CrN in P6_3/mmc | HSE06 | electronic dielectric constant: 11.2 | refractive index (RI): 3.35 | birefringence Δn: 0.579 | reflectance in the transparent region below the gap: 0.292 | electronic contribution to the polarizability: 3.26 Å³ per formula unit [lab value: CrN (Fm-3m): electronic permittivity = 15 (film, 300 K, far-infrared ellipsometry); CrN (carlsbergite, Fm-3m): refractive index = 2.439 (film, at 800 nm, spectroscopic ellipsometry)]
InAl2N3 in Cc, 600 K | r2SCAN | κ_lat: 23 W/m·K | lattice thermal conductivity κ_pure of isotopically pure material: 23 W/m·K | phonon thermal conductivity κph in grains of size 100 nm: 11 W/m·K | phonon thermal diffusivity: 7.5 mm²/s | isochoric volumetric heat capacity: 3.09 MJ/(m³ K) | heat-capacity-weighted phonon–phonon linewidth in per cent of frequency: 0.79
V2W3Al in C2/m | r2SCAN | stiffness coefficient c11: 350 GPa | stiffness coefficient c12: 176 GPa | stiffness coefficient c13: 174 GPa | stiffness coefficient c22: 393 GPa | stiffness coefficient c23: 147 GPa | stiffness coefficient c33: 361 GPa
wurtzite InAs | SCAN+rVV10 | volume per atom: 28.1 Å3/atom [lab value: InAs (F-43m): volume = 27.79 Å³/atom (diffraction)]